First-principles data

MgAu₄Zn₂Sn (R-3m); r2SCAN; formation energy: -0.23 eV atom⁻¹
TiVCu₂Ge₄ (P4mm); PBEsol; formation energy: -0.30 eV atom⁻¹
LaO (I-43m); SevenNet-0 (machine-learned potential); formation energy: -2.77 eV atom⁻¹
Ag (P-31m); r2SCAN+rVV10; formation energy: 0.07 eV atom⁻¹
Rb₆IBr₂Cl₃ (C2/m); r2SCAN+rVV10; formation energy: -2.07 eV atom⁻¹
Hf₂CuSn (P4/mmm); HSE06; formation energy: -0.20 eV atom⁻¹
ZrO₂ (P4/nbm); PBEsol; formation energy: -3.49 eV atom⁻¹ [experiment: ZrO2 (baddeleyite, P21/c): formation enthalpy -258.2 kcal/mol]
SnPtS3Se (Cm), sheet, 1 layer; r2SCAN+D3(BJ); formation energy: -0.46 eV atom⁻¹
Zr₄Cr₄MnFe₃ (Amm2); r2SCAN; formation energy: 0.01 eV atom⁻¹
Ti₂PtIrCu₂Al₂ (P-4m2); PBEsol; formation energy: -0.69 eV atom⁻¹
LaTiSbS₆ (Pnma); r2SCAN+rVV10; formation energy: -1.19 eV atom⁻¹
Li₄V₂OF₇ (Cm); r2SCAN+U; formation energy: -3.01 eV atom⁻¹
Pd₃Pt₄Ge (I4/mmm); r2SCAN; formation energy: -0.16 eV atom⁻¹
Cu₅Sn₄ (P1); r2SCAN; formation energy: 0.04 eV atom⁻¹
PtZn₄ (I4/m); r2SCAN; formation energy: -0.35 eV atom⁻¹
ordered Mg₀.₅Hg₀.₅O (R-3m); r2SCAN; formation energy: -1.69 eV atom⁻¹
YAu₂ (I4/mmm); RPBE; formation energy: -0.86 eV atom⁻¹ [experiment: formation enthalpy -253.8 kJ/mol (high-temperature direct synthesis calorimetry)]
Ni₂BiSbAs₂ (P2₁); LDA (remark: doubtful: it includes the strain energy of another functional's geometry); formation energy: -0.07 eV atom⁻¹
KCaPO₄ (Pnma); r2SCAN; formation energy: -2.88 eV atom⁻¹
Sc₅PbB₈Bi (P3m1); r2SCAN+rVV10; formation energy: -0.75 eV atom⁻¹
Cr₃Mo₃Ge₂ (R32); LDA (remark: doubtful: it includes the strain energy of another functional's geometry); formation energy: -0.15 eV atom⁻¹
SrCd₂As₆O₁₈ (R-3m); r2SCAN+rVV10; formation energy: -1.63 eV atom⁻¹
Ag₂HgSnS₃Te (Cm); HSE06 (remark: doubtful: it includes the strain energy of another functional's geometry); formation energy: -0.27 eV atom⁻¹
Hf2Zr2RuRh3 (P1); r2SCAN+SOC (remark: doubtful: it includes the strain energy of another functional's geometry); formation energy: -0.84 eV atom⁻¹